Compound	Symmetry	System	Functional	Remark	Result	expt.
MgAcSiBr	R-3m	-	rVV10	-	electron effective mass 0.50 mₑ	-
TiNi3Ge2	P63/mmc, hexagonal	uniaxial strain ε = -1.6% along [0001]	DFT-LDA	-	density of states within about 0.4 eV of the Fermi energy 0.700 states/eV per atom	-
orthorhombic CaZrO3	Pnma	+1.6% biaxial strain in the (010) plane	HSE06 hybrid DFT	-	theoretical smallest valence-to-conduction band gap at the same k-point 5.560 eV; strain energy per atom 6.763 meV/atom; average in-plane normal stress (+ tensile, − compressive) 5.396 GPa	-
CH3NH3TlGe2Br6	R3, rhombohedral	-	r2SCAN+rVV10	-	E_form -0.54 eV/atom	-
Li2VBr4	Cmmm	-	r2SCAN+U shifted to the HSE06 gap	-	n(0) 1.84; ε_inf 3.39; 589 nm refractive index 1.87; optical anisotropy Δn in the long-wavelength limit 0.026; birefringence Δn at 589 nm 0.029; Abbe coefficient 38	-
SrFe2As2	I4/mmm, tetragonal	-	r2SCAN meta-GGA	-	volume 20.0 A^3/atom	volume = 19.04 Å³/atom (diffraction)
SrIrZn2	R3m, rhombohedral	under biaxial strain of -4.5% in the (0001) plane, other dimensions fixed	r2SCAN meta-GGA	-	lowest optical phonon frequency at Γ (imaginary shown as negative) 45.62 1/cm	-
SnGeSeTe	P21/m, monoclinic	-	DFT-LDA	without LO-TO splitting	ω_max(Γ) 202 1/cm	-